DFT results

Formula; Space group; Case; experiment; Theory; Remark; Net moment [μB per atom]
CoMnSi; I4mm; -; -; AM05; -; 0.73
Zn₂Ir₂NiCoTa₂; P-4m2; -; -; DFT (r2SCAN); -; 0.00
K₂MnCl₄·2H₂O; I-42m; -; -; r²SCAN+U; -; 0.00
YAlO3; Imma; -; -; DFT (r2SCAN); -; 0.00
Pd6CoAl2; Fmmm; -2% biaxial strain in the (001) plane; -; DFT-PBEsol; -; 0.23
CaCu5-type Co₅Y; -; -; saturation moment per atom 1.35 μB; DFT (r2SCAN); -; 1.32
U4Os7Si6; Im-3m; -; -; DFT (r2SCAN); -; 0.00
Ti₄Mg₃O₈; Immm; -; -; r²SCAN+U; -; 0.00
Sr2Bi2O5; Pnma; -; -; DFT (r2SCAN); -; 0.00
V₄Ti₈ZnLi₄N₁₇; I4/m; -; -; DFT (r2SCAN); -; 0.00
Fe₃Ta₄; P6/mmm; -; -; AM05; -; 0.60
Pd₃NiO₈; C2/m; -; -; DFT (r2SCAN); the magnetic order is undecided; 0.00
Ta3Ti2CN4; P3m1; -; -; SCAN; -; 0.16
Nb3Sb2Te5; I-43m; -; -; r²SCAN+rVV10; -; 0.00
HfNpSr₂S₆; P2₁/c; -; -; DFT (r2SCAN); -; 0.00
AlCr₂TiC₂; P6₃/mmc; -; -; DFT (r2SCAN); -; 0.47
KCu2H3Se2O10; C2/m; -; -; DFT (r2SCAN); -; 0.11
AcScRuO6; P312; -; -; DFT (r2SCAN); -; 0.22
MnFeO₃H; P2₁/m; -; -; r²SCAN+U+rVV10; -; 0.00
CrCl₃; Pm-3m; -; CrCl3 (rhombohedral low-temperature phase, R-3): saturation moment per atom 0.75 μB (in a saturating field, 2 K, magnetization); LAK; not the ground state; 0.75
RbSr2BiO5; P21/c; -; -; r²SCAN+rVV10; -; 0.00
RhTi₃Zr₂; R-3m; -; -; DFT (r2SCAN); -; 0.00
Sc₂GeTe; R-3m; -; -; hybrid DFT (HSE06); -; 0.00
Hf₃CoSe₆; R-3; -; -; DFT (r2SCAN); -; 0.00